- TiK2SeS2 (Cmcm): hybrid DFT (HSE06) calculated least direct gap 1.85 eV, calculated band gap with spin-orbit coupling 1.85 eV
- IrEuSr3O6 (R-3c): hybrid DFT (HSE06) calculated least direct gap 1.67 eV
- RbAs4O6F (P6/mmm): hybrid DFT (HSE06) calculated least direct gap 4.83 eV, calculated band gap with spin-orbit coupling 4.66 eV
- BO (Immm): hybrid DFT (HSE06) calculated least direct gap 5.87 eV
- SrLiRbCl4 (P2_1/m): hybrid DFT (HSE06) calculated least direct gap 6.42 eV, calculated band gap with spin-orbit coupling 6.41 eV
- CoNi2Na3O6 (C2/m): hybrid DFT (HSE06) calculated least direct gap 1.29 eV
- Te17Se12 (P1): hybrid DFT (HSE06) calculated least direct gap 1.03 eV
- V5O10B2 (P2_12_12): hybrid DFT (HSE06) calculated least direct gap 1.71 eV
- BaHfS3 (Pnma): DFT (r2SCAN) calculated least direct gap 1.18 eV, calculated band gap with spin-orbit coupling 1.17 eV
- C5H3ClN6Pd (C2/c): r2SCAN+rVV10 calculated least direct gap 2.70 eV
- C13H12S2 (P2_12_12): hybrid DFT (HSE06) calculated least direct gap 4.35 eV, calculated band gap with spin-orbit coupling 4.32 eV
- Mo2PmRbO8 (P-3m1): hybrid DFT (HSE06) (remark: 4f levels left out) calculated least direct gap 5.58 eV
- C30H14F10 (P-1): hybrid DFT (HSE06) calculated least direct gap 2.03 eV, calculated band gap with spin-orbit coupling 1.86 eV
- Nb2BaO6 (P-31m): hybrid DFT (HSE06) calculated least direct gap 5.18 eV, calculated band gap with spin-orbit coupling 4.94 eV; vs observed: Nb2BaO6 (C2221): band gap 3.77 eV (powder, diffuse reflectance), band gap 3.84 eV (powder, diffuse reflectance)
- SrC4H4O6·H2O (P21): hybrid DFT (HSE06) calculated least direct gap 6.56 eV
- Fe3(O2)4(PO4)2 (P-1): hybrid DFT (HSE06) calculated least direct gap 2.49 eV
- GaNaTe2 (I-42d): hybrid DFT (HSE06) calculated least direct gap 2.31 eV, calculated band gap with spin-orbit coupling 2.13 eV
- Au2PdSi2Se6 (Pbam): hybrid DFT (HSE06) calculated least direct gap 2.38 eV
- PtCa3P2 (Pnma): hybrid DFT (HSE06) calculated least direct gap 0.47 eV, calculated band gap with spin-orbit coupling 0.46 eV, calculated least direct gap with spin-orbit coupling 0.51 eV
- SiPF (R3m): hybrid DFT (HSE06) calculated least direct gap 3.60 eV, calculated band gap with spin-orbit coupling 3.33 eV
- MnSbS2Cl (Pnma): hybrid DFT (HSE06) calculated least direct gap 2.67 eV, calculated band gap with spin-orbit coupling 2.45 eV
- La6WO12 (R-3): hybrid DFT (HSE06) calculated least direct gap 4.63 eV, calculated band gap with spin-orbit coupling 4.49 eV
- ScAuS2 (R-3m): hybrid DFT (HSE06) calculated least direct gap 3.10 eV
- U3RhRb2O12 (R-3m): hybrid DFT (HSE06) calculated least direct gap 1.58 eV
- PrNHCl (P6_3mc): DFT (r2SCAN) (remark: 4f levels left out) calculated least direct gap 4.17 eV
- InCuNa2F8 (P-1): hybrid DFT (HSE06) calculated least direct gap 3.15 eV, calculated band gap with spin-orbit coupling 3.08 eV
- Mo2Ba3O8 (C2): hybrid DFT (HSE06) calculated least direct gap 2.12 eV
- CdCu2BaF8 (I422): hybrid DFT (HSE06) calculated least direct gap 5.47 eV
- Sr2LiIO6 (Fm-3m): hybrid DFT (HSE06) calculated least direct gap 4.49 eV, calculated band gap with spin-orbit coupling 4.50 eV, calculated least direct gap with spin-orbit coupling 4.50 eV
- RbMnUSe3 (Cmcm): hybrid DFT (HSE06) calculated least direct gap 0.67 eV
- Tl3Bi3PaS8 (R-3m): hybrid DFT (HSE06) calculated least direct gap 0.93 eV
- Sn4CaTe5 (I4/mmm): hybrid DFT (HSE06) calculated least direct gap 0.53 eV, calculated band gap with spin-orbit coupling 0.32 eV, calculated least direct gap with spin-orbit coupling 0.32 eV